At the r2SCAN+rVV10 level, Al$_5$GaP$_3$As$_3$ (P3m1) (ε$_{biax}$ = -2% in the (0001) plane) shows a calculated band gap of 1.4 eV.

At the PBE+D4 level, tellurium at the phosphorus position in Al$_2$B$_2$N$_2$AsP (P$\bar{6}$m2) (1 in every 4 substituted) (remark: doubtful: it includes the strain energy of another functional's geometry) shows a substitutional energy of 3.0 eV.

According to DFT-PBEsol, nickel monoboride (Cmcm) (at 6 GPa) has a mean atomic volume of 8 A^3/atom. Experiment gives NiB (Cmcm) at ambient pressure a volume of 8.02 Å³/atom (diffraction).

According to r2SCAN, for the best-conducting or the mean polarisation, CoSn2 (Fm-3m) has a lowest plasmon energy ħω_p (highest-conductivity or averaged polarization) of 15.50 eV.

At the DFT-r2SCAN level, Ba2BiSb2 (Immm) shows a solar absorptance of a flat surface of 54 %, a negative of the ratio of the real to the imaginary part of the permittivity at 633 nm of 0.00, a reflectivity at 633 nm of 47 %, a daylight transmittance at a film thickness of 10 nm of 37 % and a reflectance difference between polarizations at 633 nm of 37 points.

At the DFT-r2SCAN level, TiSrN$_2$ (P4/nmm) shows a crystal density of 4.65 g cm⁻³ and an energy relative to the most stable decomposition products of -131 meV atom⁻¹.

At the DFT-HSE06 level, CdLi$_2$Cl$_4$ (R$\bar{3}$m) shows a calculated lowest direct bandgap of 4.14 eV.

According to DFT-r2SCAN, SrCa2H4Te (R3m) has a magnetic moment per atom of 0.0 μ_B/atom.

According to MEAM (force field), bct C (I4/mmm) has a mean atomic volume of 6 A^3/atom. Measurements on C (Fd-3m) find a volume of 5.67 Å³/atom (323 K, diffraction).

At the DFT-r2SCAN level, Zr$_2$GaLu$_3$F$_{20}$ (C2) shows a mean atomic volume of 15 A^3/atom.

According to MACE-MPA-0+D3(BJ) (machine-learned potential), a sheet of MoWSe$_4$ (Pmma) (4-layer) has a cleaving energy of 0.5 J m⁻².

At the DFT (LDA) level, AuCu3-type Pd$_3$La shows a mean atomic volume of 17 A^3/atom. As measured, Pd3La (Pm-3m) has a volume of 18.85 Å³/atom (diffraction).

At the DFT-PBEsol level, LaRh2Ge2 (I4/mmm) shows an electron-phonon resistivity at 300 K of 25 μΩ·cm.

According to r2SCAN+D4, CuAgI$_2$ (P$\bar{4}$m2) has a minimum energy spacing between the highest and second-highest valence bands near the band edge of 0.00 eV, a hole effective mass in the lightest direction of 1.10 m_0, an effective hole mass m$_h$* along the direction of largest mass of 1.79 m_0, a vertical energy spacing from the valence band edge to the next band below of 0.00 eV, a heaviest directional mass among electrons and holes of 1.79 m_0 and a heavier of the conduction- and valence-band DOS masses of 2.22 m_0.

At the DFT-r2SCAN level, Al$_2$RhTa (P4/mmm) shows an electronic DOS in a window of about ±0.2 eV centered on the Fermi energy of 0.482 states/eV per atom, a ⟨v$_F$⟩ of 5.316 10⁵ m/s, a shear modulus (VRH average) of 79.51 GPa, a polycrystalline Young's modulus (Hill) of 208.4 GPa, a second-order elastic constant C$_{11}$ of 274.1 GPa and a second-order elastic constant C$_{12}$ of 154.5 GPa.

According to r2SCAN+rVV10, Pb$_4$Se$_3$Cl$_2$ (P$\bar{3}$m1) has a mean atomic volume of 30 A^3/atom.